According to r2SCAN, NiP₂ (Pnnm, no. 58) has a unit-cell edge length a of 4.361 angstrom, a unit-cell edge length b of 5.449 angstrom, a cell length c of 3.463 angstrom, a density of 4.869 g/cm³ and an average distance from each atom to its closest neighbor of 2.207 angstrom. In the lab, NiP2 (C2/c) shows a density of 4.62 g/cm³.
At the revPBE level, CsHoZnTe₃ (Cmcm, no. 63) shows a unit-cell edge length a of 4.486 angstrom, a unit-cell edge length b of 17.823 angstrom and a cell length c of 11.848 angstrom. Measurements on it find a = 4.376, b = 16.721, c = 11.582 Å (153 K, diffraction, on the paper's own axes).
At the r2SCAN level, Mo2Si3C5 (R3m) (-1% biaxial strain in the (0001) plane) shows a unit-cell edge length a of 3.077 angstrom, a cell length c of 40.65 angstrom, a density of 5.025 g/cm³, an average distance from each atom to its closest neighbor of 1.915 angstrom, a min. C–1NN distance of 1.874 angstrom and a maximum distance from C to its first-shell neighbors of 2.119 angstrom.
At the PBE+D3 level, full-Heusler Ni₂HfSn (Fm-3m, no. 225) shows a unit-cell edge length a of 6.219 angstrom. Experiment gives it a = 6.237 Å (AlCu2Mn type, powder).
According to HSE06, In₅AlP₄As₂ (P3m1, no. 156) (ε_biax = +2% in the (11-20) plane) has a unit-cell edge length a of 4.219 angstrom, a cell length c of 20.87 angstrom, a density of 4.592 g/cm³, an average distance from each atom to its closest neighbor of 2.544 angstrom, a min. In–1NN distance of 2.567 angstrom and a maximum distance from In to its first-shell neighbors of 2.670 angstrom.
According to r2SCAN+D3(BJ), tellurium-site bismuth in MoSTe (P-6m2, no. 187) (1-in-8 replacement) has a unit-cell edge length a of 3.316 angstrom, a cell length c of 13.39 angstrom, a ⟨d_NN⟩ (dopant site, 3-fold coordination) of 2.864 angstrom and a relative change in volume per atom of -0.185 %.
At the r2SCAN level, C substituting for N (site 2 of 7) in Sc4Al3N7 (R3m) (14.3% C) shows a unit-cell edge length a of 3.051 angstrom, a cell length c of 53.18 angstrom, a ⟨d_NN⟩ (dopant site, 6-fold coordination) of 2.299 angstrom and a relative change in volume per atom of 1.673 %.
At the r2SCAN+rVV10 level, TiSnPtSe₆ (P312, no. 149) shows a unit-cell edge length a of 6.396 angstrom, a cell length c of 6.155 angstrom, a density of 6.363 g/cm³ and an average distance from each atom to its closest neighbor of 2.550 angstrom.
At the r2SCAN level, ScBiFe₂O₆ (R3, no. 146) (ISPIN = 1) shows a unit-cell edge length a of 5.255 angstrom, a cell length c of 13.12 angstrom, a density of 7.332 g/cm³ and an average distance from each atom to its closest neighbor of 1.978 angstrom.
At the revPBE+D3 level, AuBe5-type ZrNi₅ shows a unit-cell edge length a of 6.603 angstrom. Measurements on it find a = 6.72 Å.
According to r2SCAN, Nb6Cr5Ni (Immm) (-3.6% uniaxial strain along [001]) has a unit-cell edge length a of 4.470 angstrom, a unit-cell edge length b of 6.205 angstrom, a cell length c of 12.57 angstrom, a density of 8.346 g/cm³, an average distance from each atom to its closest neighbor of 2.594 angstrom and a min. Ni–1NN distance of 2.640 angstrom.
At the r2SCAN level, Ga₃Al₄P₆As (R3m, no. 160) shows a unit-cell edge length a of 3.885 angstrom, a cell length c of 66.59 angstrom, a density of 3.308 g/cm³ and an average distance from each atom to its closest neighbor of 2.371 angstrom.